{"formula": "rutile tin(IV) oxide", "xc": "r2SCAN", "bulk modulus divided by modulus of rigidity": 2.11, "longitudinal elastic wave velocity (vl) [km s⁻¹]": 7.01, "vt [km s⁻¹]": 3.78, "Debye velocity [km s⁻¹]": 4.22, "θD [K]": 547, "κL,min [W/mK]": 1.5, "lab value": "longitudinal speed of sound 7.046 km/s (single crystal, Voigt-Reuss-Hill average of ultrasonic elastic constants), transverse speed of sound 3.81 km/s, mean speed of sound 4.252 km/s (single crystal, Voigt-Reuss-Hill average of ultrasonic elastic constants), Debye temperature 570 K"}
{"formula": "KYIn2Cl6", "sg": "R3", "xc": "HSE06", "lattice parameter a [Å]": 7.781, "crystallographic density Dx [g cm⁻³]": 2.771, "⟨dNN⟩ [Å]": 2.794, "shortest Cl–neighbor distance in the first coordination shell [Å]": 2.626, "longest Cl bond length in the first coordination shell [Å]": 2.665}
{"formula": "Pd3Bi2P", "sg": "Cmcm", "xc": "r2SCAN", "mean Pd Bader volume [Å3]": 18.9, "mean Bi Bader volume [Å3]": 26.4, "mean P Bader volume [Å3]": 15.9}
{"formula": "ScRhCl6", "sg": "C2", "xc": "r²SCAN+rVV10", "dNN(Rh–Cl) [Å]": 2.35, "dNN(Sc–Cl) [Å]": 2.48}
{"formula": "Sc3SiC", "sg": "P4/mbm", "xc": "r2SCAN", "bulk modulus B [GPa]": 114}
{"formula": "Ag2MgGaF7 weberite (013)", "case": "top layer 2 F, then F and Ag3Ga, from the bulk band edges", "xc": "r2SCAN", "E_vac − E_CBM [eV]": 4.4}
{"formula": "Hf3NbGa2", "sg": "Cmmm", "xc": "r2SCAN", "11 component of the elastic stiffness tensor in Voigt notation [GPa]": 190, "12 component of the elastic stiffness tensor in Voigt notation [GPa]": 84.5, "13 component of the elastic stiffness tensor in Voigt notation [GPa]": 114, "22 component of the elastic stiffness tensor in Voigt notation [GPa]": 212, "23 component of the elastic stiffness tensor in Voigt notation [GPa]": 86.8, "33 component of the elastic stiffness tensor in Voigt notation [GPa]": 183}
{"formula": "Cs2ThBr4Cl2", "sg": "C2/m", "xc": "r²SCAN+rVV10", "electric field gradient Vzz at Cs [×10²¹ V/m²]": 0.58, "cesium electric field gradient (EFG) asymmetry parameter": 0.76, "absolute value of the nuclear quadrupole coupling constant of cesium [MHz]": 0.048, "highest zero-field quadrupole resonance frequency of the Cs nuclei [MHz]": 0.010, "electric field gradient Vzz at Th [×10²¹ V/m²]": -13.6, "thorium electric field gradient (EFG) asymmetry parameter": 0.10}
{"formula": "Cs2CrCl5", "sg": "P4/mmm", "xc": "HSE06", "largest absolute integrated magnetization in any Cr atomic sphere [Bohr magnetons]": 2.76}
{"formula": "K2ThSnTe4", "sg": "P2/m", "xc": "r²SCAN+rVV10", "electron effective mass m* [m_0]": 0.84}
{"formula": "CaMg2N2 (calcium magnesium nitride)", "sg": "P-3m1", "xc": "r2SCAN", "theoretical bandgap energy [eV]": 2.8, "lab value": "band gap 3.2 eV (trigonal P-3m1, powder, 300 K, diffuse reflectance)"}
{"formula": "Y5Rh2Zn", "sg": "I4/mcm", "xc": "r2SCAN", "theoretical bandgap energy [eV]": 0.0}